{"compound": "Ce2O2Te", "space_group": "P-3m1", "method": "r2SCAN", "cell volume per atom [Å³/atom]": 21.7, "experiment": "Ce2O2Te (I4/mmm): volume = 21.38 Å³/atom (diffraction)"}
{"compound": "YTiRh2", "space_group": "P4/mmm", "method": "r2SCAN", "Bader partial charge averaged over Y sites [e]": 1.54, "Bader partial charge averaged over Ti sites [e]": 1.50, "Bader partial charge averaged over Rh sites [e]": -1.52}
{"compound": "LaIr2B2N", "space_group": "I4/mmm", "system": "ε_[001] = +0.8%, uniaxial", "method": "optB88-vdW", "near-Fermi-level density of states (DOS, window half-width ≈ 0.2 eV) [states/eV per atom]": 0.186, "energy relative to the unstrained structure [meV/atom]": 0.469, "longitudinal stress in uniaxial tension (+) or compression (−) [GPa]": 1.734}
{"compound": "Be13Si3B6C2", "space_group": "P-4m2", "method": "HSE06", "calculated bandgap energy [eV]": 0.57}
{"compound": "Ba3GeO5", "space_group": "I4/mcm", "method": "r²SCAN+U, at the ground state's structure", "estimated depth of the Ce³⁺ 5d level below the conduction band edge [eV]": 0.96}
{"compound": "BaSn2Ge2", "space_group": "I4/mmm", "method": "PET-OMat-S (machine-learned potential)", "lowest zone-center optical phonon frequency (negative if imaginary) [cm^-1]": 57.27}
{"compound": "ordered Sc0.5In0.5N", "space_group": "C2/m", "method": "PBEsol", "remark": "without LO-TO splitting", "highest Γ-point phonon frequency [cm^-1]": 584}
{"compound": "crystalline Pt3Ni on amorphous HfO2, with 2 O/nm² at the interface", "method": "r2SCAN", "remark": "a learned potential made the glass", "metal work function after separation from the dielectric [eV]": 6.044, "unrelaxed work of adhesion [J m⁻²]": 1.652}